Computed values

* orthorhombic Ni5GeAs2 (No. 71): DFT-r2SCAN theoretical E_gap 0.0 eV
* hexagonal Ni3Sb (No. 194), at 20 GPa: MS1 volume 11 Å³/atom; vs lab value: Ni3Sb (Pmmn) at ambient pressure: volume 13.02 Å³/atom (diffraction)
* cubic Cs4TlNp3O12 (No. 229): DFT-r2SCAN formation energy per atom -2.6 eV atom⁻¹
* SrV4O10 (P-1): DFT-HSE06 theoretical E_gap 2.5 eV
* NdPuN2I (P21/m): DFT-r2SCAN ⟨V_Bader⟩(Nd) 19.8 Å^3, ⟨V_Bader⟩(Pu) 20.6 Å^3, ⟨V_Bader⟩(N) 15.6 Å^3, ⟨V_Bader⟩(I) 47.7 Å^3
* Si0.186C0.733N0.081:H glass (14 at.% H, 2.438 g/cc): r²SCAN+rVV10 (remark: a learned potential made the glass) pressure P 3.0 GPa
* orthorhombic YNiGa2 (No. 63): MACE-MPA-0 (machine-learned potential) modulus of rigidity (Hill average) 43.94 GPa, modulus of elasticity (Hill average) 112.2 GPa, Poisson's ratio (Voigt–Reuss–Hill average) 0.277, polycrystalline longitudinal elastic wave velocity vl 4.564 km s⁻¹, aggregate shear-wave velocity VS 2.534 km s⁻¹, elastic-constant Debye temperature TD 324.2 K
* BiCuZrS4 (Imma): r²SCAN+SOC (remark: The undoped crystal's own electrons and holes change the coefficient by 10 μV/K or more up to 10¹⁹ per cm³ at 600 K and up to 10²⁰ at 900 K, and the second set's often at heavier doping and lower temperature too. Those values, of which some even have their sign reversed, hang on the gap, and on giving electrons and holes the same relaxation time. r2SCAN usually makes a gap too narrow. HSE06 gives these bands a gap of 0.87 eV) undoped thermopower at 300 K with ∇T along c 207 μV/K, undoped thermopower at 600 K with ∇T along c 213 μV/K, undoped thermopower at 900 K with ∇T along c 202 μV/K
* amorphous Sc40Hf31Al29 oxide: DFT-r2SCAN (remark: a learned potential made the glass) zero-frequency dielectric constant 18.021
* Ti2O(PO4)2·2H2O (P-1): DFT-r2SCAN (remark: without LO-TO splitting) highest optical phonon frequency at Γ 3710 1/cm
* orthorhombic Ba2CuO3 (No. 71): DFT-HSE06 density of states within about 0.4 eV of the Fermi energy 0.092 states/eV per atom
* (10-10) hexagonal Nb2CoNi3 surface (No. 194), 12.3 Å film: DFT-PBEsol ⟨dNN⟩ 2.452 Å, film thickness measured between the outermost atomic centers 11.00 Å, minimum interatomic distance 2.275 Å